Simulation summary

* Rh2Ga2Ba2F3 (P4/nmm, tetragonal): r2SCAN modulus of rigidity 36 GPa, Young's modulus E 94 GPa
* wurtzite aluminum nitride (P63mc, hexagonal), biaxially strained by +1.5% in the (0001) plane: GW (G0W0@PBE) calculated electronic band gap 5.5 eV; vs expt.: unstrained AlN (hexagonal, P63mc): band gap = 6.28 eV (0 K)
* rubidium borohydride (F-43m, cubic): HSE06 calculated electronic band gap 7.1 eV
* ZnBeS2 (P3m1, trigonal), uniaxially strained by +1% along [0001]: PBEsol mean lateral strain ε_lat -0.222 %
* G-phase Co16Ta6Si7: r2SCAN calculated electronic band gap 0.0 eV
* epsilon-HfH2 (I4/mmm): LDA electronic DOS in a window of about ±0.4 eV centered on the Fermi energy 0.181 states/eV per atom
* Ga2Ni5Te4 (P-3m1, trigonal): r2SCAN+rVV10 density 8.07 g/cm^3, formation energy ΔEcp relative to the most competing phases 74 meV/atom, cohesion energy 3.93 eV atom⁻¹, density of states at the Fermi energy 0.50 per eV per atom
* CuCo (R-3m, rhombohedral): r2SCAN net spin moment 0.9 μB/atom
* Zr2Cs2O5 (P-6m2, hexagonal): r2SCAN formation energy from the elements -3.0 eV atom⁻¹
* Hg2Y (P6/mmm, hexagonal), keeping the LaHg2 lattice: PBEsol calculated electronic band gap 0.0 eV
* PbCu2Lu2 (Cmmm, orthorhombic): r2SCAN+rVV10 formation energy from the elements -0.4 eV atom⁻¹
* VCrNiO5 (C2/c, monoclinic): r2SCAN maximum local moment m_max 2.34 μB, saturation magnetisation μ_0M_s 0.00 T, FM stabilisation energy against the most favourable competing order -33 meV per magnetic atom
* alpha-potassium bifluoride, external pressure of 4 GPa: HSE06@PBE calculated electronic band gap 9.9 eV
* Ti2CuGa (I4/mmm): MACE-MPA-0 (machine-learned potential) K0 109 GPa
* Ti2CuAg (P3m1, trigonal): WC electronic DOS in a window of about ±0.2 eV centered on the Fermi energy 0.852 states/eV per atom, ⟨vF⟩ 1.964 10⁵ m/s
* ThZrPt (F-43m): r2SCAN volume per atom 27 Å3/atom
* YNaSe2 (R-3m, rhombohedral), biaxially strained by -2.4% in the (0001) plane: PBE volume per atom 25 Å3/atom
* In2AlPSb2 (I-4m2): PET-OMat-S (machine-learned potential) K0 48 GPa
* ThZrCN4 (Pm, monoclinic): r2SCAN net spin moment 0.0 μB/atom
* NbPS (Immm, orthorhombic): PBE net spin moment 0.0 μB/atom
* VTlF4 (P4/mbm, tetragonal): r2SCAN+U volume per atom 15 Å3/atom
* MoO3·H2O (Cmc21): r2SCAN+D4, at 0 K, by one route spontaneous polarization 37.3 μC cm⁻²
* KLiCa2P2O8 (P-3, trigonal): r2SCAN density 3.09 g/cm^3, formation energy ΔEcp relative to the most competing phases 32 meV/atom, cohesion energy 5.46 eV atom⁻¹
* C15 CaPd2 (Fd-3m): linear response in PBEsol electron-phonon coupling strength 0.23
* IrCoSi2 (Pmn21): SevenNet-0 (machine-learned potential) lowest optical-branch frequency at the BZ center (negative for an imaginary mode) 80.87 cm⁻¹
* Cs3NiO4 (P-1, triclinic): r2SCAN+U density 4.79 g/cm^3, formation energy ΔEcp relative to the most competing phases 34 meV/atom
* Ca2OF2 (P-3m1, trigonal): HSE06 calculated electronic band gap 6.3 eV
* rutile MgF2 (P42/mnm), +1% uniaxial strain along [001]: PBEsol (remark: without LO-TO splitting) highest-frequency Γ mode without LO–TO splitting 505 cm⁻¹; vs expt.: unstrained MgF2 (rutile, P42/mnm): highest zone-centre phonon = 511.2 cm⁻¹ (single crystal, 300 K, Raman spectroscopy)
* Pt5Lu3Si (P-62m, hexagonal): PBE net spin moment 0.0 μB/atom
* Lu2TeS2 (R-3m, rhombohedral): r2SCAN density 6.43 g/cm^3, formation energy ΔEcp relative to the most competing phases 97 meV/atom, cohesion energy 5.34 eV atom⁻¹
* TcLi3O4 (I-42m, tetragonal): r2SCAN density 3.42 g/cm^3, formation energy ΔEcp relative to the most competing phases 85 meV/atom, cohesion energy 4.73 eV atom⁻¹
* Ir3Zr5N (P63/mcm, hexagonal): PBEsol, quasi-harmonic to first order PBEsol coefficient of linear thermal expansion (CLTE) at 300 K, averaged over the three axes 8.8 ppm/°C, average linear thermal expansion coefficient from 300 to 1000 K calculated with PBEsol 9.4 ppm/°C, PBEsol Grüneisen parameter γ at 300 K 2.20, thermal pressure coefficient αK_T at 300 K (PBEsol) 5.13 MPa/K